At the PET-OMAD-S (machine-learned potential) level, TaNb (Pm-3m, #221) shows a direction-averaged CLTE at 300 K of 8.487 ppm/K, a heat-capacity-weighted average of the mode Grüneisen parameters at 300 K of 1.785, a heat capacity at constant pressure (300 K) of 48.96 J/(mol K) and a S(298.15 K) of 81.46 J/(mol K). According to PET-OMAD-S (machine-learned potential), D022 TiAl3 (at 3 gigapascals) has a S(298.15 K) of 87.28 J/(mol K). Measurements on TiAl3 (I4/mmm) at ambient pressure find a standard entropy of 92.4 J/(mol K) (powder, 298.15 K, adiabatic calorimetry). According to PET-OMAD-S (machine-learned potential), Li2PtGa (F-43m, #216) has a lowest optical phonon frequency at Γ (imaginary shown as negative) of 153.6 cm^-1, a direction-averaged CLTE at 300 K of 16.64 ppm/K, a heat-capacity-weighted average of the mode Grüneisen parameters at 300 K of 1.609, a heat capacity at constant pressure (300 K) of 89.36 J/(mol K) and a S(298.15 K) of 114.24 J/(mol K). According to DFT-PBE, BN (F-43m) has a direction-averaged CLTE at 300 K of 1.804 ppm/K, a heat-capacity-weighted average of the mode Grüneisen parameters at 300 K of 0.871, a heat capacity at constant pressure (300 K) of 16.586 J/(mol K) and a S(298.15 K) of 6.854 J/(mol K). When it is measured, the linear thermal expansion coefficient is 1.15 10⁻⁶/K (cubic, 298 K) and the heat capacity is 16.03 J/(mol K) (c-BN (zincblende), 300 K). When BN (P63/mmc) is measured, the standard entropy is 15 J/(mol K) (298.15 K, evaluated compilation). According to PET-OMAD-S (machine-learned potential), B1 ScSe has a direction-averaged CLTE at 300 K of 9.771 ppm/K, a heat-capacity-weighted average of the mode Grüneisen parameters at 300 K of 1.411, a heat capacity at constant pressure (300 K) of 47.54 J/(mol K) and a S(298.15 K) of 65.24 J/(mol K). At the a learned potential, harmonic, on a structure that the potential relaxed and DFT didn't level, HfRuSn (P-62m, #189) (element: Sn) shows an edge ratio ν_high/ν_low of the lowest-lying vibrational band gap predicted by an ML potential (1 for a gapless spectrum) of 1, an EZP (ML potential) of 26.9 meV/atom, a MLIP vibrational entropy S_vib at 298 K of 108.6 J/(mol K), an average vibrational frequency of Sn from a machine-learning potential of 156 cm^-1 and an rms displacement of Sn along one axis at 298 K from a machine-learned potential of 0.066 Å. According to PBEsol, harmonic, KC8 (P6/mmm, #191) has a PBEsol first phonon gap edge ratio (upper/lower, 1 if gapless) of 1, a phonon zero-point energy (ZPE) with the PBEsol functional of 146.0 meV/atom and a PBEsol vibrational entropy S_vib at 298 K of 96.3 J/(mol K). According to PBEsol, harmonic, at constant volume, half-Heusler ZrRhSb (element: Sb) has a constant-volume heat capacity at 298 K (PBEsol, harmonic approximation) of 70.5 J/(mol K). According to DFT-PBEsol, layered LiRhO2 has a direction-averaged CLTE at 300 K of 15.51 ppm/K, a heat-capacity-weighted average of the mode Grüneisen parameters at 300 K of 1.702, a heat capacity at constant pressure (300 K) of 79.20 J/(mol K) and a S(298.15 K) of 68.40 J/(mol K). At the r2SCAN+rVV10, harmonic, at constant volume level, CaMgCdBr6 (P312, #149) shows a CV(298 K) from r2SCAN harmonic phonons of 216.0 J/(mol K). At the DFT-PBEsol level, LaZn (Pm-3m, #221) shows a direction-averaged CLTE at 300 K of 11.80 ppm/K, a heat-capacity-weighted average of the mode Grüneisen parameters at 300 K of 1.132, a heat capacity at constant pressure (300 K) of 50.98 J/(mol K) and a S(298.15 K) of 95.82 J/(mol K). At the PET-OMAD-S (machine-learned potential) level, Hf2TaC3 (P-3m1, #164) shows a S(298.15 K) of 121.26 J/(mol K). According to PBEsol, quasi-harmonic to first order, at constant pressure, ZnSe has a Cp at 300 K (PBEsol) of 47.6 J/(mol K). Experiment gives ZnSe (F-43m) a heat capacity of 49 J/(mol K) (300 K). At the PBEsol, harmonic level, Cu2NiMnO6 (R3) shows a PBEsol first phonon gap edge ratio (upper/lower, 1 if gapless) of 1, a phonon zero-point energy (ZPE) with the PBEsol functional of 65.4 meV/atom and a PBEsol vibrational entropy S_vib at 298 K of 174 J/(mol K). According to DFT-PBEsol, In2AlP3 (I-4m2, #119) has a lowest optical phonon frequency at Γ (imaginary shown as negative) of 62.76 cm^-1, a direction-averaged CLTE at 300 K of 3.941 ppm/K, a heat-capacity-weighted average of the mode Grüneisen parameters at 300 K of 0.557, a heat capacity at constant pressure (300 K) of 132.30 J/(mol K) and a S(298.15 K) of 171.48 J/(mol K). At the a learned potential, harmonic, at constant volume, on a structure that the potential relaxed and DFT didn't level, Ti2MoSnH2 (P42/mmc, #131) (element: H) shows a harmonic vibrational heat capacity at T = 298 K using a machine-learning force field (MLFF) of 97.8 J/(mol K). At the a learned potential, harmonic, on a structure that the potential relaxed and DFT didn't level, NbSeBr (R3m) shows an edge ratio ν_high/ν_low of the lowest-lying vibrational band gap predicted by an ML potential (1 for a gapless spectrum) of 1.22, an EZP (ML potential) of 35.2 meV/atom and a MLIP vibrational entropy S_vib at 298 K of 91.2 J/(mol K). According to PET-OMAD-S (machine-learned potential), ScAlN2 (P4/mmm) has a direction-averaged CLTE at 300 K of 13.79 ppm/K, a heat-capacity-weighted average of the mode Grüneisen parameters at 300 K of 2.764, a heat capacity at constant pressure (300 K) of 76.56 J/(mol K) and a S(298.15 K) of 62.32 J/(mol K). According to r2SCAN+rVV10, quasi-harmonic to first order, at constant pressure, with the electrons' part, if any, K2LiGaBi2 (Ibam, #72) has a r2SCAN-calculated heat capacity Cp at 300 K of 148.2 J/(mol K). At the PET-OMAD-S (machine-learned potential) level, ilmenite MgTiO3 shows a lowest optical phonon frequency at Γ (imaginary shown as negative) of 214.9 cm^-1, a direction-averaged CLTE at 300 K of 8.667 ppm/K, a heat-capacity-weighted average of the mode Grüneisen parameters at 300 K of 1.428, a heat capacity at constant pressure (300 K) of 93.70 J/(mol K) and a S(298.15 K) of 76.45 J/(mol K). In experiments on it, the linear thermal expansion coefficient is 9.2 10⁻⁶/K (313 to 673 K, commercial dielectric ceramic grade), the heat capacity is 91.19 J/(mol K) (298 K) and the standard entropy is 74.6 J/(mol K) (298.15 K, evaluated table of thermochemical data). At the DFT-PBEsol level, tetragonal PtS shows a S(298.15 K) of 56.12 J/(mol K). Experiment gives it a standard entropy of 55.1 J/(mol K) (298 K). At the PET-OMAD-S (machine-learned potential) level, MgZnSe2 (Cm, #8) shows a direction-averaged CLTE at 300 K of 4.913 ppm/K, a heat-capacity-weighted average of the mode Grüneisen parameters at 300 K of 0.490, a heat capacity at constant pressure (300 K) of 93.64 J/(mol K) and a S(298.15 K) of 143.00 J/(mol K). At the a learned potential, quasi-harmonic to first order, at constant pressure, on a structure that the potential relaxed and DFT didn't level, LiNi2H3 (C2/c, #15) shows a heat capacity at constant pressure at 300 K by a learned potential of 97.2 J/(mol K). According to PET-OMAD-S (machine-learned potential), In4P3As (P-43m, #215) has a lowest optical phonon frequency at Γ (imaginary shown as negative) of 59.97 cm^-1, a direction-averaged CLTE at 300 K of 4.638 ppm/K, a heat-capacity-weighted average of the mode Grüneisen parameters at 300 K of 0.592, a heat capacity at constant pressure (300 K) of 183.76 J/(mol K) and a S(298.15 K) of 270.64 J/(mol K). According to PBEsol, harmonic, Lu2TeO6 (P42/mnm, #136) has a PBEsol first phonon gap edge ratio (upper/lower, 1 if gapless) of 1.05, a phonon zero-point energy (ZPE) with the PBEsol functional of 64.3 meV/atom and a PBEsol vibrational entropy S_vib at 298 K of 189.0 J/(mol K). At the PET-OMAD-S (machine-learned potential) level, AlSb shows a direction-averaged CLTE at 300 K of 2.608 ppm/K, a heat-capacity-weighted average of the mode Grüneisen parameters at 300 K of 0.301, a heat capacity at constant pressure (300 K) of 45.50 J/(mol K) and a S(298.15 K) of 65.10 J/(mol K). Measurements on it find a linear thermal expansion coefficient of 4.2 10⁻⁶/K (sphalerite, 300 K), a Grüneisen parameter of 0.6 (high-temperature value, thermal expansion), a heat capacity of 46.4 J/(mol K) (298 K) and a standard entropy of 64.9 J/(mol K) (cubic, 298 K). At the a learned potential, harmonic, at constant volume, on a structure that the potential relaxed and DFT didn't level, NaMgCl3 (Pnma, #62) (element: Na) shows a harmonic vibrational heat capacity at T = 298 K using a machine-learning force field (MLFF) of 116.5 J/(mol K). According to PBEsol, harmonic, CdBeSiO4 (I-4, #82) has a PBEsol first phonon gap edge ratio (upper/lower, 1 if gapless) of 1.16, a phonon zero-point energy (ZPE) with the PBEsol functional of 89.5 meV/atom, a PBEsol vibrational entropy S_vib at 298 K of 113.4 J/(mol K) and a constant-volume heat capacity at 298 K (PBEsol, harmonic approximation) of 112.7 J/(mol K). At the r2SCAN, harmonic, at constant volume level, tolovkite (IrSbS) (P213) (element: Sb) shows a CV(298 K) from r2SCAN harmonic phonons of 67.8 J/(mol K). At the DFT-PBEsol level, wurtzite ZnS (at 2.5 gigapascals) shows a lowest optical phonon frequency at Γ (imaginary shown as negative) of 66.54 cm^-1, a direction-averaged CLTE at 300 K of 4.941 ppm/K, an in-plane (⊥ c) coefficient of linear thermal expansion at 300 K of 5.183 ppm/K, a c-axis coefficient of thermal expansion (CTE) at 300 K of 4.455 ppm/K, a heat-capacity-weighted average of the mode Grüneisen parameters at 300 K of 0.671 and a heat capacity at constant pressure (300 K) of 44.74 J/(mol K). Experiment gives ZnS (phase not stated) at ambient pressure a Grüneisen parameter of 0.76 (298 K). Experiment gives ZnS (sphalerite, F-43m) at ambient pressure a heat capacity of 45.756 J/(mol K) (single crystal, 298 K). Experiment gives ZnS (wurtzite 2H, P63mc) at ambient pressure a linear thermal expansion coefficient of 6.2 10⁻⁶/K (298 K, average coefficient). At the r2SCAN, quasi-harmonic to first order, at constant pressure, with the electrons' part, if any level, YIn2 (Imma, #74) shows a r2SCAN-calculated heat capacity Cp at 300 K of 75.9 J/(mol K). At the PET-OMAD-S (machine-learned potential) level, hexagonal close-packed Y (at 2 gigapascals) shows a lowest optical phonon frequency at Γ (imaginary shown as negative) of 94.43 cm^-1, a direction-averaged CLTE at 300 K of 6.955 ppm/K, a heat-capacity-weighted average of the mode Grüneisen parameters at 300 K of 0.626, a heat capacity at constant pressure (300 K) of 24.51 J/(mol K) and a S(298.15 K) of 44.19 J/(mol K). As measured, Y (P63/mmc) at ambient pressure has a linear thermal expansion coefficient of 10.6 10⁻⁶/K (polycrystal, 295 K, CRC Handbook value), a Grüneisen parameter of 1 (295 K, from tabulated expansion) and a heat capacity of 27.5 J/(mol K) (273 to 373 K, mean over 0-100 C). As measured, Y (α, P63/mmc) at ambient pressure has a standard entropy of 44.4 J/(mol K) (298 K).